First-principles data

According to r2SCAN, Zn2SnSiO6 [R3] has a computed VBM–CBM gap of 2.82 eV.
According to r2SCAN+rVV10 shifted to the HSE06 gap, SrSbS<sub>2</sub>F [P4/nmm] has a long-wavelength refractive index of 4.58, an electronic dielectric constant of 21.0, a Δn (long-wavelength limit) of 2.845, an optical birefringence at 589 nm of 0.701, a threshold energy for direct absorption of 1 per micrometer of 0.47 eV and a computed E<sub>onset</sub> − E<sub>g</sub> of 0.00 eV.
According to r2SCAN with HSE06 band edges, ZrO<sub>2</sub> with a Sr<sub>3</sub>Hf overlayer (remark: a learned potential made the glass; doubtful) has a hole Schottky barrier of 4.36 eV.
According to r2SCAN + spin-orbit coupling, n-type conduction in InGa<sub>2</sub>AlO<sub>6</sub> [C2/c] has a highest power factor normalised by the relaxation time at 300 K of 2.2 ×10¹⁰ W/(m K² s), a highest power factor normalised by the relaxation time at 600 K of 6.1 ×10¹⁰ W/(m K² s) and a highest power factor normalised by the relaxation time at 900 K of 11 ×10¹⁰ W/(m K² s).
At the r2SCAN+rVV10 level, a hexagonal Ni<sub>3</sub>N (0001)/hexagonal TlInS<sub>2</sub> (0001) stack (remark: this method failed a lab check: work of separation) shows a work of separation (WoS) of 0.98 J m-2.
According to PET-OMAD-S (machine-learned potential), Cd<sub>8</sub>S<sub>6</sub>SeTe [R3m] has a heat of formation of -0.57 eV atom⁻¹.
According to BEEF-vdW, with its ensemble's spread, L21 Cu<sub>2</sub>NiSn has a heat of formation of 0.05 eV atom⁻¹. Experimentally, Cu2NiSn (alloy, Fm-3m) has a formation enthalpy of -56.39 kJ/mol (298 K, tin solution drop calorimetry).
At the r2SCAN level, Zr9Re4B [P63/mmc] shows a heat of formation of -0.31 eV atom⁻¹.
According to r2SCAN, Sr<sub>2</sub>InRuO<sub>6</sub> [C2/m] has a single-crystal elastic constant C44 of 37.5 GPa, a single-crystal elastic constant C55 of 81.2 GPa, a single-crystal elastic constant C66 of 37.5 GPa, a single-crystal elastic constant C15 of 1.7 GPa, a single-crystal elastic constant C25 of -14.1 GPa and a single-crystal elastic constant C35 of -12.5 GPa.
At the r2SCAN with HSE06 band edges level, a Eu<sub>Y</sub> center in orthorhombic YAlO<sub>3</sub> shows an E<sub>ZPL</sub> (hole capture, initial charge -1) of 4.04 eV, a reorganisation energy λ for hole capture by a centre of charge -1 of 0.85 eV, an average phonon energy for hole capture in charge state -1 of 69 meV, a Huang–Rhys factor (lower bound) for hole capture in the -1 charge state of 12.3, a classical nonradiative hole-trapping barrier (defect charge -1 before capture) of 2.96 eV and a peak photon energy emitted if hole capture by the -1 charge state is radiative of 3.18 eV.
At the Boltzmann equation in r2SCAN level, Sr<sub>3</sub>(BO<sub>3</sub>)P [P6<sub>3</sub>/mmc] shows a relative coherence contribution to the lattice thermal conductivity at 300 K (r2SCAN) of 5.88 %, a ratio of κ<sub>L</sub> in the most conductive direction to that in the least conductive at 300 K (Boltzmann transport, r²SCAN) of 1.04, a lowest directional κ<sub>L</sub> at 300 K (r2SCAN, phonon BTE) of 2.93 W m-1 K-1, a mean relative phonon linewidth at 300 K (r2SCAN) of 2.3 % and a r2SCAN BTE lattice thermal conductivity at 300 K, averaged over x, y and z of 3.01 W m-1 K-1.
At the SevenNet-l3i5 (machine-learned potential) level, YIn3AlN5 [Imm2] shows a heat of formation of -0.46 eV atom⁻¹.
At the r2SCAN+rVV10 level, P63/mmc MoTe2(0001) on P-3m1 Ge2Sb2Te5(0001) shows a work of separation (WoS) of 0.27 J m-2, a minimum atom–atom distance between film and substrate of 3.79 Å and an interface dipole potential step ΔV of -0.01 eV.
According to r2SCAN, Al<sub>6</sub>N<sub>5</sub> [P3m1] has a lowest principal plasma energy of 0.05 eV, a ratio of the second-largest to the largest principal plasma energy of 1, a solar absorptance of a flat surface of 63 %, a LSPR quality factor −ε′/ε″ (λ = 555 nm) of 0.00 and a reflectance R at λ = 555 nm of 35 %.
At the r2SCAN+rVV10 level, HfCl2 [P21/m] shows a closest Hf–Cl contact distance of 2.59 Å.
According to r2SCAN + spin-orbit coupling, C<sub>2</sub>H<sub>5</sub>CuINS [P31c] has a spin splitting of the valence band of 7 meV, a spin-splitting parameter α of the valence band of 0.07 eV Å and a spin splitting of the conduction band of 0.00 meV.
At the r2SCAN level, Cr<sub>5</sub>Ga [Cmmm] shows a max. atomic-sphere spin moment m<sub>s</sub> of 2.68 μ_B.
According to r2SCAN, Hf<sub>3</sub>Rh<sub>2</sub>Pd [P4/mmm] has an average QTAIM atomic volume of Hf of 13.6 Å3, an average QTAIM atomic volume of Rh of 21.3 Å3 and an average QTAIM atomic volume of Pd of 21.6 Å3.
According to r2SCAN+rVV10, P63/mmc WS2(0001) on C2/m As2Te3(201) has a work of separation (WoS) of 0.24 J m-2, a minimum atom–atom distance between film and substrate of 3.40 Å and an interface dipole potential step ΔV of 0.09 eV.
At the r2SCAN level, IrPSe [Pca2<sub>1</sub>] (300 K) shows a 100 × F<sub>cubic</sub>/F<sub>harmonic</sub> at classical thermal displacements of 9, a percentage of the inverse lifetime of heat-carrying phonons due to four-phonon collisions of 2 and a percentage of κ<sub>lat</sub> carried by phonon coherences of 0.00.
According to r2SCAN+rVV10, MnPS<sub>3</sub> [C2/m] (600 K) has a median v<sub>g</sub> of heat-carrying phonons along the κ<sub>max</sub> direction of 3.0 km/s and a median phonon scattering time for heat-carrying modes in the direction of best heat conduction of 6.2 ps.
According to r2SCAN, alpha-Cu<sub>2</sub>As<sub>2</sub>O<sub>7</sub> has an average on-site plus induced spin moment μ<sub>s</sub> per Cu of 1 μ_B.
At the r2SCAN level, LiBa2PuO6 [Fm-3m] shows a net magnetization of 0.00 Bohr magnetons per atom.
According to r2SCAN, Hf<sub>2</sub>WSi<sub>2</sub> [P4/mbm] (remark: metallic, and in good metals electrons carry most of the heat) has a B/G ratio of 1.52, a longitudinal wave velocity of 5.47 km/s, a shear sound velocity of 3.24 km/s, an average acoustic velocity of 3.58 km/s, a Debye temp. of 419 K and a κ<sub>ph</sub>,min of 1.0 W m-1 K-1.